First-principles data

DFT (r2SCAN) predicts that a (001) slab of La2Al3Ge4 (Cmce) (Al-terminated, with Ge beneath and, on the other side, Ge-terminated, with La beneath) has a surface energy averaged over both terminations of 0.87 J/m^2 and a mean tensile surface stress averaged over in-plane directions of 1.5 N/m.
r²SCAN+rVV10 predicts that SrPtBi2 (P4/nmm) has a V/N of 28.2 Å^3/atom.
DFT (LDA) predicts that PbSr3S4 (P4/mmm) (using the BaSr3S4 cell parameters) has a minimum optical phonon frequency ω_min at the Γ point (imaginary modes negative) of 40.13 cm^-1.
PET-OMat-S (machine-learned potential) predicts that ZrNi2As2 (I4/mmm) has a V/N of 15.1 Å^3/atom.
DFT (r2SCAN) gives Hf3Al3C5 (R3m) a shear modulus of 165 GPa and an E-modulus of 392 GPa.
DFT (r2SCAN) gives MgY2SiN4 (I-42m) a hole effective mass (harmonic mean over directions) of 1.555 m_0, a Hill-averaged shear modulus G_H of 35.74 GPa, a VRH Young's modulus of 98.10 GPa, an elastic stiffness constant C11 of 188.5 GPa and an elastic stiffness constant C12 of 95.71 GPa.
DFT (r2SCAN) gives Li3Ni2H7 (I4/mmm) an electric field gradient V_zz at Ni of -0.99 ×10²¹ V/m², an EFG asymmetry (Ni) of 0.03, a modulus of the nickel nuclear quadrupole coupling e²Qq/h of 3.87 MHz and a highest Ni NQR frequency of 1.93 MHz.
r²SCAN+rVV10 predicts that YIn2AlS6 (C2/c) (600 K) has an a-axis lattice thermal conductivity of 0.87 W m⁻¹ K⁻¹, a lattice thermal conductivity along the b axis of 0.78 W m⁻¹ K⁻¹ and a LTC along the c-axis of 0.96 W m⁻¹ K⁻¹.
DFT (PBEsol) predicts that BaAg2SbAs (I4mm) (3 + 3 superlattice) has an E_f of -0.50 eV atom⁻¹.
DFT (r2SCAN) gives Y2FeIn (P4/mmm) a saturation magnetization of 0.24 T and a spin polarization of the density of states at the Fermi level of -38 %.
r²SCAN+rVV10 with HSE06 band edges predicts that a C-for-Sb substitution (C_Sb) in Ba2AgSb (Fm-3m) (at the allowed chemical potentials that minimize its formation energy) has a formation energy (charge 0, Fermi level at VBM) of 4.18 eV and a formation energy (charge -1, Fermi level at VBM) of 4.38 eV.
rSCAN predicts that CsRbLi2I4 (Imm2) (+1% (100) biaxial strain) has a V/N of 42.3 Å^3/atom.
TASK gives Mg2ZnP2 (P3m1) a calculated TASK lowest direct band gap minus fundamental band gap of 0.50 eV.
r²SCAN with HSE06 band edges predicts that the Zr3In/AlGaN2(10-10) interface (remark: this method failed its lab check) has a φ_Bn of 1.46 eV and a φ_Bp of 2.72 eV.
DFT (r2SCAN) gives Ca2Rh5AlSi2 (P4/mbm) a mean ε2 over 800–2500 nm (interband only, no Drude term) of 31.
r²SCAN, of the electrons alone, at long wavelengths predicts that Y2Hf3O9 (P-1) has an optical anisotropy Δn of 0.037 and a refraction index of 2.076.
r²SCAN+rVV10 predicts that Cs2S (caesium sulphide) (Pnma) has an E_above_hull of 0.0 meV atom⁻¹, a cohesion energy of 2.82 eV atom⁻¹ and a D_calc of 4.23 g/cm³. Experimentally, it has a cohesive energy of 191 kcal/mol (298 K) and a density of 4.19 g/cm³ (direct density measurement).
DFT (r2SCAN) predicts that Sc2NiCuGa4 (Amm2) (remark: metallic, and in good metals electrons carry most of the heat) has a bulk modulus divided by modulus of rigidity of 1.58, a longitudinal wave speed c_L of 5.67 km/s, a shear sound velocity of 3.32 km/s, an average sound speed v_avg of 3.68 km/s, a T_Debye of 440 K and a minimal lattice thermal conductivity (k_min) of 1.1 W m⁻¹ K⁻¹.
r²SCAN+U gives a (111) slab of Sc2CrF8 (C2/m) (F-terminated, with F and F beneath) a local magnetic moment of the topmost Cr atoms of 3.04 Bohr magnetons.
DFT (r2SCAN) gives La2Pd3Ga2 (Cmcm) a La 5d electron count per atom (filled states) of 2.0, a mean energy of the filled lanthanum 5d states measured from the Fermi level of -2.54 eV, a La 4f electron count per atom (filled states) of 0.2, a mean energy of the filled lanthanum 4f states measured from the Fermi level of -2.12 eV, a Pd 4d electron count per atom (filled states) of 9.2 and a mean energy of the filled palladium 4d states measured from the Fermi level of -3.37 eV.
CAM-B3LYP predicts that 2H-tungsten telluride (P63/mmc) (+2.4% (0001) biaxial strain) has a calculated bandgap of 3.18 eV. In experiments on WTe2 (1T', 6-layer polytype), the band gap is 0.06 eV (quantum spin Hall monolayer on bilayer graphene/6H-SiC, ARPES).
DFT (r2SCAN) predicts that YScSi2O7 (C2) has an index of refraction (polarization at polar angle 13° from z, azimuth 180° from x) of 1.754, an index of refraction for b-polarized light of 1.803 and an index of refraction (polarization at polar angle 77° from z, azimuth 0° from x) of 1.823.
r²SCAN+rVV10 predicts that MgAl2Se4 (R-3m) has an rms displacement of Mg along c at 298 K of 0.129 Å, a square root of the mean-square displacement (MSD) of Mg along an axis normal to c at 298 K of 0.114 Å, an rms displacement of Al along c at 298 K of 0.106 Å, a square root of the mean-square displacement (MSD) of Al along an axis normal to c at 298 K of 0.099 Å, an rms displacement of Se along c at 298 K of 0.104 Å and a square root of the mean-square displacement (MSD) of Se along an axis normal to c at 298 K of 0.101 Å.
DFT (r2SCAN) gives rhodochrosite (MnCO3) (R-3c) an elastic stiffness constant C33 of 126 GPa, an elastic stiffness constant C44 of 42.2 GPa and an elastic stiffness constant C66 of 61.5 GPa. Measurements on it find a C33 of 133 GPa (Brillouin scattering), a C44 of 44.5 GPa (Brillouin scattering) and a C66 of 66 GPa (Brillouin scattering).
DFT (r2SCAN) predicts that wurtzite silicon carbide (under uniaxial strain of -1.6% in the [1-100] direction) has a calculated smallest direct gap of 4.486 eV. As measured, unstrained SiC (cubic, F-43m) has a smallest direct gap of 6.0 eV (300 K).
DFT (r2SCAN) predicts that Sr6Au5 (Immm) has a wavelength at the reflectance minimum of 440 nm and a reflectivity at the dip of 22 %.
DFT (r2SCAN) predicts that Mg2NiSi (P63/mmc) has a bare intraband plasma frequency ħω_p of 4.93 eV, a minimum unscreened ħω_p over polarizations of 3.21 eV, a lowest volume plasmon energy E_p of 15.55 eV, an absorptance averaged over the solar spectrum in the opaque limit of 47 %, a daylight transmittance of a 10 nm film of 24 % and a spectral extent of optical hyperbolicity of 0.23 eV.
the bands' velocities (r²SCAN, with PBEsol's spin-orbit correction) gives Ti2Ta3Mo4 (P-3m1) a Drude plasma frequency from r2SCAN, SOC-corrected where applicable of 4.83 eV.
DFT (r2SCAN) gives monoclinic KLuW an E_f of -2.76 eV atom⁻¹.
r²SCAN+U shifted to the HSE06 gap predicts that FeNbMoO6 (P42nm) has a refractive index extrapolated to infinite wavelength of 2.57, a high-frequency dielectric constant of 6.59, a real part of the complex refractive index at 589 nm of 2.86, a double refraction at long wavelengths of 0.101, a birefringence at 589 nm of 0.148 and a photon energy at which the direct absorption coefficient reaches 1 μm⁻¹ of 1.73 eV.
HSE06+SOC predicts that free holes in Sb2AsS2 (C2/m) has an absolute Seebeck coefficient S(T = 900 K) at doping level N = 1e+18 cm⁻³ of 129 μV/K, an absolute Seebeck coefficient S(T = 900 K) at doping level N = 1e+19 cm⁻³ of 302 μV/K and an absolute Seebeck coefficient S(T = 900 K) at doping level N = 1e+20 cm⁻³ of 148 μV/K.
DFT (r2SCAN) gives Cu2HfGa (P63/mmc) a worst-axis resistivity scaling figure of merit ρ_0 × λ of 16.9 ×10⁻¹⁶ Ω m².